Calculated properties

r2SCAN meta-GGA gives orthorhombic Bi1 Cu1 Pd1 S3 [P2₁2₁2₁] a principal EFG component Vzz at the Bi site of -35.5 ×10²¹ V/m², an EFG asymmetry (Bi) of 0.53, an unsigned quadrupole coupling constant (QCC) of Bi of 362 MHz, a maximum bismuth nuclear quadrupole resonance (NQR) frequency of 58.9 MHz, a principal EFG component Vzz at the Cu site of 1.99 ×10²¹ V/m² and an EFG asymmetry (Cu) of 0.35.
r2SCAN+rVV10 gives monoclinic Ag1 Ba12 Rh5 [C2/m] a principal EFG component Vzz at the Ag site of -4.19 ×10²¹ V/m² and an EFG asymmetry (Ag) of 0.04.
r2SCAN meta-GGA predicts that hexagonal Ba4 Ga5 Sn1 Sr1 [P6̄m2] has a principal EFG component Vzz at the Sr site of -0.85 ×10²¹ V/m², an EFG asymmetry (Sr) of 0.00, an unsigned quadrupole coupling constant (QCC) of Sr of 6.26 MHz, a maximum strontium nuclear quadrupole resonance (NQR) frequency of 1.04 MHz, a principal EFG component Vzz at the Sn site of -1.24 ×10²¹ V/m² and an EFG asymmetry (Sn) of 0.00.
Measurements on CaCO3 (R-3c) find a quadrupole coupling of 1.39 MHz (for Ca, give or take 0.1, for ⁴³Ca, by nuclear magnetic resonance). r2SCAN meta-GGA gives calcite CaCO3 [R-3c] a principal EFG component Vzz at the Ca site of -1.38 ×10²¹ V/m², an EFG asymmetry (Ca) of 0.00, an unsigned quadrupole coupling constant (QCC) of Ca of 1.36 MHz, a maximum calcium nuclear quadrupole resonance (NQR) frequency of 0.291 MHz, a principal EFG component Vzz at the C site of 3.13 ×10²¹ V/m² and an EFG asymmetry (C) of 0.00.
r2SCAN meta-GGA predicts that orthorhombic Al4 Co2 Sc5 [Pbam] has a principal EFG component Vzz at the Co site of 7.02 ×10²¹ V/m², an EFG asymmetry (Co) of 0.70, an unsigned quadrupole coupling constant (QCC) of Co of 71.3 MHz and a maximum cobalt nuclear quadrupole resonance (NQR) frequency of 14.5 MHz.
r2SCAN+rVV10 gives tetragonal Br7 Ca2 Cs2 K1 [I4/mmm] a principal EFG component Vzz at the Cs site of -2.68 ×10²¹ V/m², an EFG asymmetry (Cs) of 0.00, an unsigned quadrupole coupling constant (QCC) of Cs of 0.222 MHz, a maximum cesium nuclear quadrupole resonance (NQR) frequency of 0.048 MHz, a principal EFG component Vzz at the K site of 0.167 ×10²¹ V/m² and an EFG asymmetry (K) of 0.00.
r2SCAN meta-GGA predicts that tetragonal Ca2 Ge4 Pt3 Ru1 [P4̄m2] has a principal EFG component Vzz at the Ca site of 0.66 ×10²¹ V/m², an EFG asymmetry (Ca) of 0.38, an unsigned quadrupole coupling constant (QCC) of Ca of 0.655 MHz and a maximum calcium nuclear quadrupole resonance (NQR) frequency of 0.138 MHz.
r2SCAN meta-GGA gives orthorhombic Mn1 Ni1 Zr1 [Imma] a principal EFG component Vzz at the Zr site of 1.88 ×10²¹ V/m², an EFG asymmetry (Zr) of 0.65, an unsigned quadrupole coupling constant (QCC) of Zr of 7.99 MHz, a maximum zirconium nuclear quadrupole resonance (NQR) frequency of 2.24 MHz, a principal EFG component Vzz at the Mn site of -2.31 ×10²¹ V/m² and an EFG asymmetry (Mn) of 0.14.